Experiment gives Si0.5Ge0.5 (diamond-type random alloy, Fd-3m) a highest zone-centre phonon of 490 cm⁻¹ (film, 300 K, Raman scattering). r2SCAN gives ordered Si0.5Ge0.5 in Pmma, orthorhombic (remark: without LO-TO splitting) a top zone-centre optical mode of 486 cm⁻¹.
r2SCAN predicts that ordered Ta0.5Nb0.5Ru in P4/mmm, tetragonal (remark: without LO-TO splitting) has a top zone-centre optical mode of 210 cm⁻¹.
PBEsol gives AuBiIn in F-43m (remark: without LO-TO splitting) a top zone-centre optical mode of 99 cm⁻¹.
PBEsol predicts that BInN2 in I-42d, tetragonal (remark: without LO-TO splitting) has a top zone-centre optical mode of 824 cm⁻¹.